RuCu (space group Pm-3m, no. 221) by PET-OMat-S (machine-learned potential) -> average volume per atom 12.9 Å^3/atom
CeMnCl6 (space group C2/m, no. 12) by r2SCAN+U+rVV10 -> average volume per atom 26.6 Å^3/atom
Ta (elemental tantalum) (space group Im-3m, no. 229) by GGA-PBEsol -> average volume per atom 17.7 Å^3/atom [observed: volume 18.01 Å³/atom (diffraction)]
D022 TiAl3 (space group I4/mmm) by r²SCAN -> average volume per atom 15.7 Å^3/atom
LiZnSH (space group R-3m, no. 166) by HSE -> average volume per atom 14.7 Å^3/atom
Ca5Bi6O8Cl12 (space group Immm, no. 71) by r²SCAN -> average volume per atom 21.6 Å^3/atom
LaCo2SiAs (space group I4mm, no. 107) by PET-OMat-S (machine-learned potential) -> average volume per atom 16.7 Å^3/atom
Fe2IrSi (space group F-43m) by r²SCAN -> average volume per atom 12.2 Å^3/atom
InCrBr3 (space group P21/c, no. 14) by r2SCAN+U+rVV10 -> average volume per atom 28.3 Å^3/atom
SrCaLaTaO6 (space group P21, no. 4) by HSE -> average volume per atom 14.1 Å^3/atom
Sn4Pb2SeTe5 (space group P3m1, no. 156) by B1WC -> average volume per atom 31.0 Å^3/atom
CsCl-type PrMg by r²SCAN -> average volume per atom 30.2 Å^3/atom [observed: volume 29.14 Å³/atom (diffraction)]
Pu2Br2Cl3 (space group C2/m, no. 12) by r2SCAN+rVV10 -> average volume per atom 25.4 Å^3/atom
Nb2Si (space group I4/mcm, no. 140) by HSE -> average volume per atom 16.1 Å^3/atom
Zn2NF (zinc nitride fluoride) (space group I41/amd, no. 141) by r²SCAN (remark: doubtful) -> average volume per atom 11.1 Å^3/atom
Ag3Au3Ga2 (space group Cmcm) by r²SCAN -> average volume per atom 17.8 Å^3/atom
Sc9Al3O2 (space group P-3m1, no. 164), uniaxial strain ∥ [11-20]: -3.6% by MACE-MPA-0 (machine-learned potential) -> average volume per atom 18.1 Å^3/atom
Pd7Pt2Bi2 (space group Imm2, no. 44) by r²SCAN -> average volume per atom 17.3 Å^3/atom
Na3AlAsP (space group C2/m, no. 12) by LDA -> average volume per atom 22.1 Å^3/atom
NiAg3 (space group P4/nmm) by r²SCAN -> average volume per atom 15.6 Å^3/atom
Fr2KYCl6 (space group Fm-3m) by MS1 -> average volume per atom 36.4 Å^3/atom
Na3Li(CO3)2 (space group C2/m, no. 12) by r²SCAN -> average volume per atom 10.4 Å^3/atom
beta-As2Te3 (space group R-3m), -4.5% uniaxial strain along [0001] by CHGNet 0.3.0+D3(BJ) (machine-learned potential) -> average volume per atom 26.8 Å^3/atom [observed: unstrained As2Te3 (C2/m): volume 28.35 Å³/atom (300 K, diffraction)]
SrY3Ag4 (space group P4/mmm, no. 123) by r²SCAN -> average volume per atom 24.9 Å^3/atom